Calculated properties

## rock salt manganese(II) oxide (space group Fm-3m, #225)
r2SCAN+U results
bulk modulus K: 161 GPa
experiment: bulk modulus 144 GPa (powder, high-pressure X-ray diffraction)

## La4Ti3O12 (space group R-3), +2.4% biaxial strain in the (11-20) plane
DFT-PBEsol results
remark: without LO-TO splitting
highest Γ-point phonon frequency: 724 1/cm

## diamond cubic Si (space group Fd-3m), P on Si's site next to interstitial O
hybrid DFT (HSE06) results
net magnetic moment of the defect with charge +1: 0 Bohr magnetons

## BaCa2ZnS4 (space group Cmcm, #63)
r2SCAN + spin-orbit coupling results
r2SCAN+SOC band gap: 2.46 eV

## CsK3H4 (space group I4/mmm)
r2SCAN+rVV10 results
distance to the convex hull: 31 meV per atom
cohesive energy per atom: 1.89 eV per atom
crystallographic density Dx: 2.12 g/cm³

## NaNi(CO3)2 (space group R-3)
r2SCAN+U results
μ0M: 0.11 T
spin polarization at the Fermi level: 100 %

## LiScP2O7 (lithium scandium pyrophosphate) (space group P21, #4)
DFT (r2SCAN) results
C46: -11.8 GPa

## CaMgS2 (space group P4/mmm, #123)
hybrid DFT (HSE06) results
computed smallest valence-to-conduction band separation at the same k-point: 3.27 eV
computed band gap including spin-orbit coupling: 3.12 eV

## Ba2In2O5 (space group P4/mmm)
r2SCAN + spin-orbit coupling results
remark: The undoped crystal's own electrons and holes change the coefficient by 10 μV/K or more up to 10¹⁸ per cm³ at 600 K and up to 10¹⁹ at 900 K, and the second set's often at heavier doping and lower temperature too. Those values, of which some even have their sign reversed, hang on the gap, and on giving electrons and holes the same relaxation time. r2SCAN usually makes a gap too narrow. HSE06 gives these bands a gap of 1.45 eV
relaxation-time-normalized electrical conductivity of the undoped crystal at 600 K: 0.0060 ×10¹⁸ per Ω m s
relaxation-time-normalized electrical conductivity of the undoped crystal at 900 K: 0.11 ×10¹⁸ per Ω m s

## Sr3WO6 (tristrontium tungstate) (space group C2/m, #12)
GW (G0W0 from HSE06) results
photon energy at which the absorption coefficient reaches 10 μm⁻¹: 5.648 eV
reflectivity R(λ = 589 nm): 10.58 %
n at 589 nm: 1.964
k (589 nm): 0.000
n at 193 nm: 2.748
k (193 nm): 1.099

## B0.923Ga0.077N (space group F-43m, #216), random mixed crystal
hybrid DFT (HSE06) results
computed band gap including spin-orbit coupling: 5.57 eV
computed Eg bowing factor: 1.74 eV

## Ti6NiC4 (space group Cmcm, #63)
DFT (r2SCAN) results
DOS at the Fermi level: 0.31 per eV per atom

## BaAgZn2Ga (space group Imm2, #44)
DFT (LDA) results
remark: without LO-TO splitting
highest Γ-point phonon frequency: 197 1/cm

## TiCoGe (space group P31m, #157), germanium-site molybdenum (MoGe) (next to 3 Co and 6 Ti), substituted fraction x = 1/9
PBEsol+DMFT results
maximum PM-phase persistent d-shell moment: 0.177 Bohr magnetons
largest instantaneous d-shell moment m_inst: 1.770 Bohr magnetons

## Ce2MgN2Se2 (space group C2/m, #12)
hybrid DFT (HSE06) results
computed smallest valence-to-conduction band separation at the same k-point: 1.66 eV
computed band gap including spin-orbit coupling: 1.57 eV

## Ca2Ga7Ge (space group P-4m2)
DFT (r2SCAN) results
remark: elastically unstable
C11: 68.9 GPa
C12: 75.9 GPa
C13: 34.9 GPa
C33: 128 GPa
C44: 32.7 GPa
C66: 18.2 GPa

## CuAu-I ordered In0.5Ga0.5As, zinc–vacancy complex (ZnGa–VAs), ordered arrangement of the alloy atoms
DFT (r2SCAN) results
(2+/0) transition level above the valence band: -0.22 eV

## Nb5Mo4Cr (space group P4/mmm, #123)
DFT (r2SCAN) results
number of 4d electrons per niobium atom in filled states: 4.2
Nb 4d-band center vs. EF (occupied states): -2.11 eV
number of 4d electrons per molybdenum atom in filled states: 5.3
Mo 4d-band center vs. EF (occupied states): -2.02 eV
number of 3d electrons per chromium atom in filled states: 5.1
Cr 3d-band center vs. EF (occupied states): -1.52 eV

## MgFeGaO4 (space group Imma, #74), 600 K
r2SCAN+U results
50% quantile of the κL-weighted phonon frequency distribution for a 100 nm grain size: 92 1/cm
90% quantile of the κL-weighted phonon frequency distribution for a 100 nm grain size: 256 1/cm

## TiVGa6 (space group P4/mmm, #123), (112) slab
r2SCAN+rVV10 results
work function Φ: 4.35 eV

## Hf4NbPd3 (space group P4/mmm, #123)
DFT (r2SCAN) results
dNN(Hf–Pd): 2.87 Å
dNN(Hf–Nb): 2.93 Å

## K2Ca2IrO6 (space group C2/m, #12)
r2SCAN + spin-orbit coupling results
MAE density: 4.81 MJ/m³
E_MCA: 5.3 meV per magnetic atom

## AgMnO2 (space group C2/m, #12), (100) plane strained biaxially by -2%
TPSS results
remark: not the ground state
electronic density of states near the Fermi level (within about 0.2 eV): 0.046 states/eV per atom
spin polarisation near the Fermi level: 60.42 %
highest spin moment of any atom: 3.581 Bohr magnetons

## PICl6 (space group P-421m)
HSE06+D3 results
volume per atom: 33.0 Å3/atom

## X1-lanthanum oxyorthosilicate, lanthanum-site zirconium (ZrLa), atomic position 4e: 0.01, 0.12, 0.23
hybrid DFT (HSE06) results
(+/0) donor level above the valence band: 5.41 eV
(+/0) donor level below the conduction band: 0.83 eV
(0/-) acceptor level above the valence band: 5.74 eV
(0/-) acceptor level below the conduction band: 0.50 eV
(-/2-) double acceptor level above the valence band: 5.91 eV
(-/2-) double acceptor level below the conduction band: 0.33 eV

## ordered Hg0.5Zn0.5C2N2S2 (space group P1, #1), sulfur-site phosphorus (PS), substituted fraction x = 1/8
hybrid DFT (HSE06) results
remark: doubtful: it includes the strain energy of another functional's geometry
substitution energy E_sub: 1.49 eV

## Ba2DySbO6 (space group Fm-3m, #225), oxygen-site fluorine (FO)
r2SCAN with HSE06 band edges results
remark: 4f levels left out
(+/-) transition level above the valence band: 4.17 eV
(+/-) transition level below the conduction band: 1.47 eV

## La2MgZn4Al3 (space group P-4m2, #115)
DFT (r2SCAN) results
shear modulus of elasticity: 47.2 GPa
modulus of elasticity: 116 GPa
Poisson's ratio ν: 0.23
crystallographic density Dx: 5.19 g/cm³
inverse volume compressibility: 70.2 GPa
elastic anisotropy index Aᵁ: 0.20

## Rb2S2 (rubidium disulfide) (space group P-62m, #189), hole transport
HSE06 + spin-orbit coupling results
absolute Seebeck coefficient S(T = 300 K) at doping level N = 1e+18 cm⁻³: 726 μV K⁻¹
absolute Seebeck coefficient S(T = 300 K) at doping level N = 1e+19 cm⁻³: 529 μV K⁻¹
absolute Seebeck coefficient S(T = 300 K) at doping level N = 1e+20 cm⁻³: 336 μV K⁻¹
absolute Seebeck coefficient S(T = 300 K) at doping level N = 1e+21 cm⁻³: 167 μV K⁻¹

## Mg8Ir2In (space group C2/m)
DFT (r2SCAN) results
average QTAIM charge of Mg: 1.42 e
average QTAIM charge of Ir: -4.38 e
average QTAIM charge of In: -2.58 e

## Cs2RbInP2 (space group Ibam, #72), rubidium-site barium (BaRb)
r2SCAN+rVV10 with HSE06 band edges results
(+/0) donor level above the valence band: 1.53 eV
(+/0) donor level below the conduction band: 0.02 eV

## V2Se3 (space group P1)
r2SCAN + spin-orbit coupling results
spin magnetization: 0.44 T